Computed values

We ran r²SCAN on Sc6Rh2Zn (space group Immm) and found that its net magnetic moment μ is 0.00 μB per atom.
We ran r²SCAN on Cr3MnGa2 (space group P4/mmm) and found that its cell volume per atom is 14.0 Å³/atom.
We ran r2SCAN with HSE06 band edges on the selenium vacancy (VSe) in Ag3AuSeS (space group I2_13) (at the chemical potential limit most favorable to the defect) and found that its formation energy at the VBM for charge state 0 is 0.94 eV and its formation energy at the VBM for charge state -1 is 2.42 eV.
We ran r²SCAN on AgAu2Zn8 (space group Immm) and found that its product of resistivity and electron mean free path along the least favourable axis is 13.7 ×10⁻¹⁶ Ω m².
When ScGe2TaO8 (space group I-4m2) is calculated with r²SCAN, the effective mass of electrons is 1.80 mₑ.
When KOs2O6 (space group P-1) is calculated with r²SCAN, the calculated band gap with SOC is 0.00 eV. In the lab, KOs2O6 (β-pyrochlore, Fd-3m) shows a band gap of 0 eV (a metal, no gap).
When intermetallic CaPt2Zn4 (space group P4_2/mnm) is calculated with r²SCAN, the real part of the dielectric function at 633 nm is -8.4 and the imaginary permittivity ε″ at 633 nm is 18.
We ran r2SCAN+U on FeWO4 (space group Cmmm) and found that its cell volume per atom is 10.9 Å³/atom. In experiments on FeWO4 (P2/c), the volume is 11.25 Å³/atom (diffraction).
We ran HSE on MgNiMnF6 (space group P-31c) and found that its max abs(m) in Mn atomic spheres is 4.32 μ_B and its max abs(m) in Ni atomic spheres is 1.75 μ_B.
When the thallium neptunium selenide Tl4NpSe4 (space group C2/m) is calculated with r2SCAN+rVV10 shifted to the HSE06 gap, the refractive index n (λ → ∞) is 2.98, the electronic dielectric constant is 8.86, the refractive index n (λ = 589 nm) is 3.36, the birefringence Δn at long wavelengths is 0.066, the birefringence Δn at 589 nm is 0.073 and the photon energy at which the direct absorption coefficient reaches 1 μm⁻¹ is 1.82 eV.
We ran HISS on the lanthanum copper sulfide LaCuS2 (space group P3m1) and found that its calculated Eg^dir is 3.515 eV.
When a (101)-oriented surface of intermetallic Ni5CuAl4 (space group P4/mmm) (11.3 Å thick) is calculated with LDA (remark: doubtful: it includes the strain energy of another functional's geometry), the surface energy σ is 2.71 J m-2.
When conduction electrons in collinsite (Ca2Mg(PO4)2·2H2O) is calculated with HSE06 + SOC, the thermoelectric power at 900 K and a carrier density of 1e+18 cm⁻³ is -542 μV/K, the thermoelectric power at 900 K and a carrier density of 1e+19 cm⁻³ is -345 μV/K and the thermoelectric power at 900 K and a carrier density of 1e+20 cm⁻³ is -162 μV/K.
When KHI2 (space group R-3m) is calculated with vdW-DF2 (remark: doubtful: it relaxed to a cell whose proportions differ from the given one's by over 8%), the lowest zone-center optical phonon frequency (negative if imaginary) is 42.10 cm-1.
When intermetallic PtNi2CuAl4 (space group P4mm) is calculated with LDA, the mean density of states in a window of roughly ±0.2 eV centred on EF is 0.322 states/eV per atom.
We ran r²SCAN on intermetallic CaAg3Al2 (space group Cmmm) and found that its number of 4d electrons per silver atom in filled states is 9.8, its occupied Ag 4d band center relative to the Fermi level is -5.42 eV, its number of 3p electrons per aluminum atom in filled states is 2.8 and its occupied Al 3p band center relative to the Fermi level is -3.00 eV.